DFT results

La₂Bi₇O₁₄ (P1) by r2SCAN+rVV10 → net magnetic moment μ 0.00 μ_B/atom
GdRhPO (P4/nmm) by DFT (r2SCAN) → net magnetic moment μ 0.00 μ_B/atom
Sr₈MgZn₂ (C2/m) by DFT (r2SCAN) → net magnetic moment μ 0.00 μ_B/atom
D019 Fe₃Ge by DFT (r2SCAN) → net magnetic moment μ 1.79 μ_B/atom; vs experimental value: net moment 1.64 μB/atom (give or take 0.09, at 5 K, by vibrating-sample magnetometry, on a polycrystal)
B2 YRh by rVV10 → net magnetic moment μ 0.00 μ_B/atom
Rb₂NpPuS₄ (P2/m) by r2SCAN+rVV10 → net magnetic moment μ 1.12 μ_B/atom
Mn₂Te₂Se (P6₃/mmc) by r2SCAN+rVV10 → net magnetic moment μ 1.60 μ_B/atom
K₂Mn₂CrO₆ (C2) by r2SCAN+U → net magnetic moment μ 0.18 μ_B/atom
Y2Te3 (Fddd) by DFT (r2SCAN) → net magnetic moment μ 0.00 μ_B/atom
CrMnAs₂ (Pnnm) by DFT (r2SCAN) → net magnetic moment μ 1.68 μ_B/atom
Sr₂Fe₂OS₂Cl₂ (I4/mmm) by DFT (PBEsol) → net magnetic moment μ 0.88 μ_B/atom
K₄Np₃MoO₁₂ (C2/m) by r2SCAN+U → net magnetic moment μ 0.25 μ_B/atom
K₂Cr₂NpS₆ (C2/m) by DFT (r2SCAN) → net magnetic moment μ 0.82 μ_B/atom
YCo₂Ga₃ (P6/mmm) by DFT (r2SCAN) → net magnetic moment μ 0.00 μ_B/atom
SrPd₂F₆ (C2/m) by r2SCAN+rVV10 → net magnetic moment μ 0.00 μ_B/atom
HfTa2P (I-4) by DFT (r2SCAN) → net magnetic moment μ 0.00 μ_B/atom